Simulation summary

disodium triselenide (Na2Se3) (Cmc2_1) by HSE06 => calculated E_g (direct) 1.44 eV
B1 Ga2 Ir6 (I4/m) by PBE => mass density 17.24 g cm⁻³, cohesive energy per atom 6.35 eV/atom, electronic density of states at the Fermi level N(E_F) 0.61 per eV per atom
Cs1 Hf2 Se4 (P2/m), no spin by PBE => mass density 6.01 g cm⁻³, cohesive energy per atom 4.81 eV/atom, electronic density of states at the Fermi level N(E_F) 0.35 per eV per atom
barium metatitanate (BaTiO3) (P4mm) by PBEsol => mean atomic volume 13 A^3/atom [experiment: BaTiO3 (R3m): volume = 12.83 Å³/atom (diffraction)]
ScAlN2 (P3m1), at 10 GPa by PBEsol => mean atomic volume 11 A^3/atom
Ca1 Ir1 Si3 (I4mm) by r2SCAN => net magnetic moment μ 0.0 Bohr magnetons per atom
CaNiSi2 (Cmcm) by r2SCAN => planar-surface α_s 45 %, plasmonic figure of merit −ε′/ε″ at 633 nm 0.06, 633 nm reflectivity 44 %
KCuF4 (Cmc21) by r2SCAN => mass density 3.56 g cm⁻³, cohesive energy per atom 3.56 eV/atom
Ba1 Se4 Tm2 (Pnma) by r²SCAN+rVV10 (remark: 4f moments left out) => net magnetic moment μ 0.0 Bohr magnetons per atom
ZnI2 (P42/nmc), sheet, 2 layers by LDA => energy of cleavage 0.2 J m-2
Cu3 Li1 S1 (P4/nmm) by PBEsol => mass density 6.08 g cm⁻³, electronic density of states at the Fermi level N(E_F) 0.15 per eV per atom
FeSeS (P2/m), 1 + 1 superlattice by RPBE => calculated E_g 0.5 eV
Au2 Hg1 S2 (Cmce) by r²SCAN+rVV10 => mass density 9.17 g cm⁻³, E_hull (compound itself excluded from the hull) -11 meV/atom, cohesive energy per atom 3.05 eV/atom
WS2–WSe2 alloy (30% WSe2) doped with Nb to 10^20.55 cm⁻³ and grown at 1100 °C, anion share 0.8 and a hydrogen partial pressure of 10^0 bar by HSE06 defect energies with mass action (remark: hydrogen from H2 or its compound with the anion, whichever gives it the lower chemical potential) => log₁₀ of the hole density in cm⁻³ 20.55, decimal logarithm of the solubility in atoms per cubic centimetre 20.74, thermodynamic supersaturation -0.129 eV
Mn1 P1 Rb1 (P4/nmm) by r²SCAN+rVV10 => max. atomic moment 3.91 Bohr magnetons, volume magnetization μ_0M 0.00 T, energetic preference for ferromagnetism over the lowest-lying alternative ordering -440 meV per magnetic atom [experiment: ordered moment = 3.87 μB (powder, for Mn, 12.5 K, neutron diffraction)]
Cd3MnS4 (P3m1) by r²SCAN+rVV10 => heat of formation -0.9 eV/atom
Ca1 P2 Se6 Sn1 (P2_1) by r2SCAN => heat of formation -0.7 eV/atom
silver(I) hexafluoroantimonate (AgSbF6) (R-3) by r2SCAN => calculated E_g 2.3 eV
Fe3 O8 Sr2 Y1 (P4/mmm) by r²SCAN+U => mean atomic volume 12 A^3/atom [experiment: volume = 12.52 Å³/atom (diffraction)]
Be2 C1 N3 Rb1 (Cmcm) by r²SCAN+rVV10 => mass density 2.63 g cm⁻³, cohesive energy per atom 5.22 eV/atom
K1 O2 Tl1 (R-3m) by WC => calculated minimum direct energy gap 1.077 eV
(001)-oriented C1 N2 Nb2 Ta1 surface (Immm), 9.5 Å film by rev-vdW-DF2 => work function 3.8 eV
half-Heusler LiCdAs by PET-OMat-S (machine-learned potential) => heat of formation -0.5 eV/atom
sodium tellurate(IV) (Na2TeO3) (Cm) by GW (G0W0 from r²SCAN) => calculated E_g 5.0 eV